When LaYRu [I4mm, no. 107] is calculated with r2SCAN+rVV10, the Y–Ru nearest-neighbor distance is 2.92 angstrom and the La–Ru nearest-neighbor distance is 3.01 angstrom.
We ran r2SCAN+U on LiVP₂O₇ [P2₁, no. 4] and found that its m(V) is 1.55 μ_B.
When p-type transport in AlSnSe [R-3m, no. 166] is calculated with r2SCAN with spin–orbit coupling (remark: The undoped crystal's own electrons and holes change the coefficient by 10 μV/K or more up to 10²⁰ per cm³ at 300 K, up to 10²⁰ at 600 K and up to 10²¹ at 900 K, and the second set's often at heavier doping and lower temperature too. Those values, of which some even have their sign reversed, hang on the overlap, and on giving electrons and holes the same relaxation time. r2SCAN can close a real gap. HSE06 gives these bands no gap), the Seebeck coefficient at 600 K and a carrier concentration of 1e+18 cm⁻³ is -21 uV/K, the Seebeck coefficient at 600 K and a carrier concentration of 1e+19 cm⁻³ is -21 uV/K, the Seebeck coefficient at 600 K and a carrier concentration of 1e+20 cm⁻³ is -18 uV/K and the Seebeck coefficient at 600 K and a carrier concentration of 1e+21 cm⁻³ is 13 uV/K.
We ran r2SCAN meta-GGA on Gd3InO6 [Cmc21] and found that its Weiss temperature is -18 K.
We ran r2SCAN+U on Cu₆MgOF₁₁ [P1, no. 1] and found that its VBM offset between the two spin channels is 0.15 eV and its energy of the other spin channel's band edge above the conduction band minimum is 0.09 eV.
When the (110) surface plane of Ni₃InN [Cmcm, no. 63] (nonmagnetic calculation) is calculated with r2SCAN meta-GGA, the specific surface energy is 1.00 J/m2.
We ran HSE06 hybrid DFT on Al on Ge's site in wurtzite-stannite Cu2HgGeS4 [Pmn21] and found that its acceptor level (0/-1) above Ev is 0.05 eV and its acceptor level (0/-1) below Ec is 1.13 eV.
When CsCd₂F₆ [P-31m, no. 162] is calculated with r2SCAN meta-GGA, the 450 nm reflectance is 0.0 %, the 550 nm reflectance is 27 %, the 633 nm reflectance is 33 % and the 650 nm reflectance is 35 %.
When YbAl₂S₄ [Cccm, no. 66] (at T = 300 K) is calculated with r2SCAN meta-GGA, the frequency at 50% cumulative lattice thermal conductivity for 100 nm grains is 137 cm⁻¹ and the frequency at 90% cumulative lattice thermal conductivity for 100 nm grains is 321 cm⁻¹.
When A15 V₃Sn is calculated with r2SCAN0, the theoretical band gap is 0.57 eV. Measurements on it find a band gap of 0 eV (a metal, no gap).
When n-type carriers in CdIn₂SnAs₄ [I-42m, no. 121] is calculated with HSE06 with spin–orbit coupling, the peak τ-scaled power factor σS²/τ at 900 K under the constraint abs(S) ≥ 100 μV K⁻¹ is 3.3 ×10¹⁰ W/(m K² s).
We ran PET-MAD-S 1.6 (machine-learned potential) on K₂Li₂Cd₂Se₃S [C2, no. 5] and found that its ΔEf is -1.22 eV atom⁻¹.